First-principles data

With DFT (PBEsol), we obtain for tetragonal zirconium germanate (ZrGeO4) (I41/amd, tetragonal) a mean linear thermal expansion coefficient at 300 K of 2.405 10⁻⁶/K, a mean Grüneisen parameter at 300 K of 0.562, a heat capacity at constant pressure at 300 K of 110.28 J/(mol K) and an entropy at 298.15 K of 105.66 J/(mol K).
Calculations on trigonal OsV2 (P-3m1, trigonal) with PBEsol+DMFT yield an electronic heat capacity coefficient γ of 5.043 mJ/(mol K²).
Calculations on trigonal CSb6Ti10 (P-31m, trigonal) with r2SCAN meta-GGA yield an energy above hull of 0.0 meV/atom, a cohesive energy of 4.75 eV/atom, a states at Fermi level of 0.56 per eV per atom, an unenhanced Sommerfeld coefficient of 22.3 mJ/(mol K²), a density of 6.77 g/cm³ and a formation energy with spin-orbit coupling of -0.648 eV/atom.
In experiments on Cu3V2O8 (mcbirneyite, P-1), the density is 4.5 g/cm³ (calculated from X-ray cell). In experiments on Cu3V2O8 (P-1), the bulk modulus is 52 GPa (high-pressure synchrotron X-ray diffraction). With r2SCAN meta-GGA, we obtain for beta-copper(II) orthovanadate (Cu3V2O8) a density at 300 K of 4.63 g/cm³, a static bulk modulus of 58 GPa, a bulk modulus at 0 K of 56 GPa, a bulk modulus at 300 K of 53 GPa, a heat capacity at constant pressure at 300 K of 244 J/(mol K) and a specific heat at 300 K of 0.581 J/(g K).
With r2SCAN meta-GGA, we obtain for rhombohedral CuGePS (R3m, rhombohedral) a vibrational entropy (50 K) of 10.0 J/(mol K), a vibrational entropy (100 K) of 33.6 J/(mol K), a vibrational entropy (200 K) of 77.6 J/(mol K), a vibrational entropy (298 K) of 110.8 J/(mol K), a vibrational entropy (600 K) of 176.4 J/(mol K) and a vibrational entropy (1000 K) of 226.4 J/(mol K).
With r2SCAN meta-GGA, we obtain for tetragonal Au6Mn2Zn (P42/mnm, tetragonal) an energy above hull of 8 meV/atom, a cohesive energy of 3.41 eV/atom, a states at Fermi level of 0.27 per eV per atom, an unenhanced Sommerfeld coefficient of 5.67 mJ/(mol K²), a density of 15.1 g/cm³ and a formation energy with spin-orbit coupling of -0.261 eV/atom.
Calculations on BaZn5 (Cmcm) with r2SCAN meta-GGA yield an energy above hull of 0.0 meV/atom, a cohesive energy of 1.83 eV/atom, a states at Fermi level of 0.37 per eV per atom, an unenhanced Sommerfeld coefficient of 5.16 mJ/(mol K²) and a density of 6.54 g/cm³.
Calculations on orthorhombic CuIn5LaPt (Imm2, orthorhombic) with r2SCAN meta-GGA yield an energy above hull of 61 meV/atom, a cohesive energy of 3.66 eV/atom, a states at Fermi level of 0.33 per eV per atom, an unenhanced Sommerfeld coefficient of 6.24 mJ/(mol K²), a density of 8.90 g/cm³ and a formation energy with spin-orbit coupling of -0.473 eV/atom.